Simulation summary

NiPd$_{4}$Au [Pmmm] by r2SCAN => calculated band gap 0.00 eV
TiTaC$_{2}$ [P-3m1] by HSE06 => calculated band gap 0.00 eV
β-InSe, -2% uniaxial strain along [0001] by SCAN => calculated band gap 0.58 eV; vs observed: unstrained InSe (P63/mmc): band gap = 1.34 eV (single crystal, 17 K, optical absorption edge)
MnPt$_{8}$ [I4/mmm], +6.75% shear strain between [100] and [001] by r2SCAN => calculated band gap 0.00 eV
CuInTe2 [I-42d] by an optimally tuned hybrid with spin-orbit coupling => calculated band gap 0.89 eV; vs observed: band gap = 0.95 eV
Hf5In3 [P4/mmm] by r2SCAN => calculated band gap 0.00 eV
ZrSnS$_{3}$Se [Pmn2$_{1}$] by HISS+SOC => calculated band gap 1.12 eV
Tl6SeS2 [P31m] by HSE06 => calculated band gap 1.45 eV
Mg$_{2}$Ir$_{2}$Zn$_{3}$ [C2/m] by r2SCAN => calculated band gap 0.00 eV
SrZn$_{6}$Ga$_{2}$ [P4/mmm] by r2SCAN => calculated band gap 0.00 eV
SiAsN [P2$_{1}$3] by DD-r2SCANH => calculated band gap 1.62 eV
Mg$_{2}$Cd$_{2}$ZnS$_{5}$ [Imm2] by HSE12s+SOC => calculated band gap 3.14 eV
ScSnSbTe$_{4}$ [R3m], -2% uniaxial strain along [0001] by optB86b-vdW => calculated band gap 0.40 eV
CsYS$_{2}$ [R-3m] by PBEsol => calculated band gap 1.96 eV
HfGe7Si16S48 [C2] by r2SCANh => calculated band gap 2.74 eV
TiNb$_{2}$CN$_{2}$ [P3m1] by HSE06 => calculated band gap 0.00 eV